DFT results

We ran r2SCAN on BaMn2AsN2 [P-1] and found that its elastic stiffness constant C44 is 18.3 GPa, its elastic stiffness constant C55 is 17.6 GPa, its elastic stiffness constant C66 is 15.8 GPa, its elastic stiffness constant C14 is -6.1 GPa, its elastic stiffness constant C15 is 12.6 GPa and its elastic stiffness constant C16 is 9.7 GPa.
When orthorhombic CsBa2BiO5 [Immm] is calculated with HSE06, the calculated Eg^dir is 2.94 eV, the calculated SOC-corrected band gap is 2.84 eV and the calculated SOC-corrected minimum direct gap is 2.98 eV.
When CaMg14Hf [P-6m2] is calculated with r2SCAN, the electronic density of states N(EF) with SO coupling is 0.51 per eV per atom and the spin-orbit-corrected cohesive energy E_coh is 1.94 eV/atom.
We ran r2SCAN on tetragonal Nb5Ga3 (101) [I4/mcm] and found that its WF is 4.03 eV.
When the ruthenium dioxide/β-Ga2O3(100) interface is calculated with r2SCAN with HSE06 band edges (remark: this method failed its lab check), the Schottky barrier height for electrons is 1.38 eV and the Schottky barrier height for holes is 2.81 eV.
We ran HSE06 on monoclinic Li2MgSiTe3Se [Pc] and found that its calculated band gap is 2.78 eV.
When monoclinic Ti5NiSn2 [Pm] is calculated with r2SCAN, the density of electronic states at εF is 0.49 per eV per atom.
When cubic CrFe7 [Fm-3m] is calculated with r2SCAN, the formation energy from the elements is 0.16 eV/atom.
We ran r2SCAN on monoclinic Li2V3WN6 [C2/m] and found that its V-site μ_spin magnitude (incl. SOC) is 0.48 μ_B and its net spin magnetic moment including spin–orbit interaction is 0.74 μB per formula unit.
We ran r2SCAN on monoclinic Li2MnVSe4 [P2/m] and found that its Mn 3d projected DOS at the Fermi level (states/eV per Mn atom) is 0.38, its V 3d projected DOS at the Fermi level (states/eV per V atom) is 0.82 and its Se 4p projected DOS at the Fermi level (states/eV per Se atom) is 0.34.
We ran r2SCAN on trigonal B5AlP5As [P3m1] (-3% [11-20] uniaxial strain) and found that its cell volume per atom is 13.0 Å^3/atom.
When tetragonal Ba2RhO4 [I4/mmm] is calculated with r2SCAN, the CIELAB lightness is 48, the CIELAB a* (+ red, − green) is 9, the CIELAB b* is 3 and the C* (CIELAB color) is 9.
When Ti2AlN [P63/mmc] is calculated with r2SCAN, the elastic stiffness constant C11 is 339 GPa, the elastic stiffness constant C12 is 72.3 GPa, the elastic stiffness constant C13 is 94.3 GPa, the elastic stiffness constant C33 is 312 GPa and the elastic stiffness constant C44 is 138 GPa.
When C15b HfNi5 is calculated with r2SCAN, the net magnetization is 0.24 T and the Fermi-level spin polarization is -59 %.
We ran HSE06 on monoclinic CaSeO3 [P2_1/c] (+0.75% (010) biaxial strain) and found that its calculated min. direct gap is 6.032 eV.
When hexagonal palladium silicide (11-21) on a trigonal barium antimonate (11-20) substrate is calculated with r2SCAN+rVV10 (remark: this method failed a lab check: work of separation), the work per unit area to separate the interface into two free surfaces is 1.72 J m⁻².
When orthorhombic MnAl2Ge [Cmcm] (FM ordering) is calculated with MS1 (remark: doubtful), the formation energy from the elements is -0.13 eV/atom.
When AgAuPa2N4 [R-3m] is calculated with HSE06, the cell volume per atom is 16.9 Å^3/atom.
We ran r2SCAN on rhombohedral LaMg3Cu8 [R3m] and found that its La 5d projected DOS at the Fermi level (states/eV per La atom) is 1.72, its La 4f projected DOS at the Fermi level (states/eV per La atom) is 0.13 and its Cu 3d projected DOS at the Fermi level (states/eV per Cu atom) is 0.16.
We ran r2SCAN on the 119Sn Mössbauer spectrum of trigonal CaZnSnF6 [P312] and found that its tin isomer shift referenced to SnO2 or CaSnO3 is 4.58 mm/s, its quadrupolar splitting for Sn is 0.01 mm/s, its principal component of the electric field gradient at the tin site is -0.167 ×10²¹ V/m² and its (Vxx − Vyy)/Vzz at the Sn site is 0.00.
When Yb2Ti(BO3)2 [C2/m] is calculated with r2SCAN+U, the energy above the ground-state hull is 135 meV/atom, the crystallographic density Dx is 7.11 g/cc and the ΔHf (incl. SOC) is -2.927 eV/atom.
When a substitutional Sr impurity at the Y site in rhombohedral YScAl2N4 [R3m] (on 1 of 4 sublattice sites) is calculated with MACE-MPA-0 (machine-learned potential), the substitution energy is 3.03 eV.
When orthorhombic Bi2CdNpO8 [Cmmm] is calculated with r2SCAN, the density of electronic states at εF is 0.14 per eV per atom.
When HfZrC2 [P4/mmm] is calculated with G₀W₀@r2SCAN, the G0W0 electron lifetime at 2 eV is 17.91 fs, the G0W0 electron inelastic mean free path at 2 eV is 17.5 nm, the G0W0 electron inelastic mean free path at 5 eV is 3.2 nm, the G0W0 hole lifetime at 2 eV is 13.4 fs and the inelastic mean free path (IMFP) of 2 eV holes from G₀W₀ is 6.4 nm.
We ran r2SCAN on hexagonal La2ScZn3 [P6_3/mmc] and found that its unsigned quadrupole coupling constant (QCC) of Sc is 2.41 MHz, its maximum scandium nuclear quadrupole resonance (NQR) frequency is 0.516 MHz, its principal component of the electric field gradient at the zinc site is 3.69 ×10²¹ V/m², its (Vxx − Vyy)/Vzz at the Zn site is 0.60, its unsigned quadrupole coupling constant (QCC) of Zn is 10.9 MHz and its maximum zinc nuclear quadrupole resonance (NQR) frequency is 3.08 MHz.
When palladium(001) on top of tantalum(V) nitride (110) (pseudobrookite structure) is calculated with r2SCAN+rVV10, the interfacial distance is 1.67 angstrom.
We ran r2SCAN+U on orthorhombic La3MoO7 [Pmn2_1] and found that its cell volume per atom is 14.9 Å^3/atom.
When n-type carriers in orthorhombic Na2PtO3 [Fddd] is calculated with r2SCAN + spin-orbit coupling, the thermoelectric power at 600 K and a carrier density of 1e+18 cm⁻³ is -726 μV K⁻¹, the thermoelectric power at 600 K and a carrier density of 1e+19 cm⁻³ is -527 μV K⁻¹, the thermoelectric power at 600 K and a carrier density of 1e+20 cm⁻³ is -330 μV K⁻¹ and the thermoelectric power at 600 K and a carrier density of 1e+21 cm⁻³ is -143 μV K⁻¹.
We ran r2SCAN on triclinic Sc4Ti3O12 [P-1] (remark: without LO-TO splitting) and found that its maximum zone-center phonon frequency (no LO-TO splitting) is 781 cm-1.
When CoF2 [Pa-3] is calculated with r2SCAN+U shifted to the HSE06 gap, the n∞ is 1.59, the high-frequency dielectric constant ε∞ is 2.52, the 589 nm refractive index is 1.60, the Vd is 63, the photon energy at which the direct absorption coefficient reaches 1 μm⁻¹ is 5.21 eV and the calculated offset of the absorption onset above the band gap is 0.19 eV. In experiments on CoF2 (P42/mnm), the refractive index is 1.52 (at 589 nm, in the basal plane). In experiments on CoF2 (rutile, P42/mnm), the electronic permittivity is 2.25 (single crystal, in the basal plane, 300 K, infrared reflectivity).
When orthorhombic MgGeN2 is calculated with r2SCAN+rVV10, the compression modulus is 165 GPa.
When monoclinic Nb2Mo2C3 [C2/m] is calculated with r2SCAN, the volume-normalised absorption cross-section of a small spherical particle in water over 400–700 nm is 11 μm²/μm³ and the volume-normalised absorption cross-section of a small spherical particle in water over 700–1350 nm is 3.9 μm²/μm³.